Calculated properties

Compound; Symmetry; System; lab value; Theory; Remark; Result
C28H24Cl2CuN16O8; P-1; -; -; r²SCAN+rVV10; -; "field gradient Vzz (Cu) -10.5 ×10²¹ V/m²; field gradient's asymmetry (Cu) 0.14; quadrupole coupling size (Cu) 56.0 MHz; highest NQR line (Cu) 28.1 MHz; field gradient Vzz (Cl) 0.75 ×10²¹ V/m²; field gradient's asymmetry (Cl) 0.51"
SrCa3N4H2; P1; -; -; BEEF-vdW; -; volume 16.1 Å³/atom
amorphous AlO (atomic ratio Al:O = 40:60); -; gold at an interstitial site; -; HSE; "this method missed its lab check; a learned potential made the glass"; "standard deviation over sites of the vertical level above valence band (charge +3 to +2) 0.47 eV; standard deviation over sites of the vertical level above valence band (charge +2 to +1) 0.46 eV; standard deviation over sites of the vertical level above valence band (charge 0 to +1) 0.42 eV; standard deviation over sites of the vertical level above valence band (charge 0 to -1) 0.45 eV; standard deviation over sites of the vertical level above valence band (charge -1 to 0) 0.33 eV"
Fe2WO6; #60; -; -; r²SCAN+U; -; "rms displacement along one axis at 298 K (Fe) 0.068 Å; rms displacement along one axis at 298 K (W) 0.057 Å; rms displacement along one axis at 298 K (O) 0.072 Å"
La2RuIn; #38; -; -; r²SCAN; -; "field gradient Vzz (Ru) -8.39 ×10²¹ V/m²; field gradient's asymmetry (Ru) 0.78; quadrupole coupling size (Ru) 93.3 MHz; highest NQR line (Ru) 25.6 MHz; field gradient Vzz (In) 15.1 ×10²¹ V/m²; field gradient's asymmetry (In) 0.39"
MgBi; P212121; -; -; r²SCAN+rVV10; -; "electrons per atom (filled shells, Bi 6s) 1.9; band centre from the valence band top (filled shells, Bi 6s) -10.66 eV; electrons per atom (filled shells, Bi 6p) 4.2; band centre from the valence band top (filled shells, Bi 6p) -2.18 eV"
WOCl4; I4; -; -; r²SCAN+rVV10; without LO-TO splitting; top optical phonon 820 cm-1
Bi3AsTe3; P21/m; electrons; -; r²SCAN with spin–orbit coupling; The undoped crystal's own electrons and holes change the coefficient by 10 μV/K or more up to 10²⁰ per cm³ at 300 K, up to 10²⁰ at 600 K and up to 10²⁰ at 900 K, and the second set's often at heavier doping and lower temperature too. Those values hang on the overlap, and on giving electrons and holes the same relaxation time. r2SCAN can close a real gap. HSE06 gives these bands no gap; "highest power factor over relaxation time (300 K) 18 ×10¹⁰ W/(m K² s); highest power factor over relaxation time (600 K) 52 ×10¹⁰ W/(m K² s); highest power factor over relaxation time (900 K) 74 ×10¹⁰ W/(m K² s)"
RbFeSe2; #15; -; -; r²SCAN+rVV10; -; bulk modulus 20 GPa
sphalerite zinc(II) selenide; -; +3% [111] uniaxial strain; unstrained ZnSe (F-43m): volume = 22.76 Å³/atom (diffraction); Stillinger-Weber (force field); -; volume 23.0 Å³/atom
BaCuScSe3; Cmcm; -; -; r²SCAN with spin–orbit coupling; The undoped crystal's own electrons and holes change the coefficient by 10 μV/K or more up to 10¹⁸ per cm³ at 900 K, and the second set's often at heavier doping and lower temperature too. Those values hang on the gap, and on giving electrons and holes the same relaxation time. r2SCAN usually makes a gap too narrow. HSE06 gives these bands a gap of 1.37 eV; "undoped carriers of each sign (600 K) 1.8e+16 per cm³; undoped carriers of each sign (900 K) 5.4e+17 per cm³"
millerite (nickel monosulfide); -; (11-20) facet, outermost layer S, subsurface Ni; -; r²SCAN; -; work function 5.59 eV
Ti6PdZn; Pm-3; -; -; r²SCAN; -; "states at the Fermi level per eV per atom of its element (Ti 3d) 1.15; states at the Fermi level per eV per atom of its element (Pd 4d) 0.20; states at the Fermi level per eV per atom of its element (Zn 3d) 0.030"
perovskite HoVO3; -; T = 300 K; -; r²SCAN+U; -; "cubic forces at classical thermal displacements percent of harmonic 15; four phonon percent of heat carrying phonons scattering 6; tunnelling percent of conductivity 7"
Ti2NiRuSb2; #122; -; -; r²SCAN; signs depend on the cell's orientation; "electrons' part of the Pockels coefficient (r63) 0.15 pm/V; electrons' part of the Pockels coefficient (r41) 0.15 pm/V"
Tl3OF; #11; -; -; r²SCAN+rVV10; -; "hole density of states mass 1.6 m_e; effective density of valence states at 300 K 5.1e+19 per cm³; distance to the next valence band 0.52 eV"